DFT results

Compound; Symmetry; System; Functional; Result; measured
Ni3In; Pm-3m, cubic; -; PBEsol+DMFT; electronic heat capacity coefficient γ 25.476 mJ/(mol K²); Ni3In (P63/mmc): Sommerfeld coefficient 51.6 mJ/(mol K²) (with the phonons' share taken from Ni₃Sn, at a low temperature, from the heat capacity, on a sintered polycrystal)
Sc8Zn2In; C2/m, monoclinic; -; r2SCAN; "energy above hull 49 meV/atom; cohesive energy 3.67 eV/atom; states at Fermi level 0.80 per eV per atom; unenhanced Sommerfeld coefficient 20.7 mJ/(mol K²); density 4.15 g/cm³"; -
Ni2Ru3; R-3m; -; PBEsol+DMFT; electronic heat capacity coefficient γ 25.405 mJ/(mol K²); -
CoRhAg2Te8; C2/m; -; PBEsol+DMFT; electronic heat capacity coefficient γ 11.84 mJ/(mol K²); -
CeFeSi; P4/nmm, tetragonal; -; r2SCAN; "cohesive energy 4.91 eV/atom; states at Fermi level 0.92 per eV per atom; unenhanced Sommerfeld coefficient 6.54 mJ/(mol K²); density 6.58 g/cm³"; -
TiMnPtIn; F-43m, cubic; on the lattice of TiMnPtAl; PBEsol+DMFT; electronic heat capacity coefficient γ 1.996 mJ/(mol K²); -
Co7Sn; Fm-3m; +0.8% uniaxial strain along [110]; PBEsol+DMFT; electronic heat capacity coefficient γ 80.80 mJ/(mol K²); -
SrNi2TeO6; R3, rhombohedral; -; r2SCAN+U; "vibrational entropy (50 K) 12 J/(mol K); vibrational entropy (100 K) 47 J/(mol K); vibrational entropy (200 K) 127 J/(mol K); vibrational entropy (298 K) 197 J/(mol K); vibrational entropy (600 K) 347 J/(mol K); vibrational entropy (1000 K) 469 J/(mol K)"; -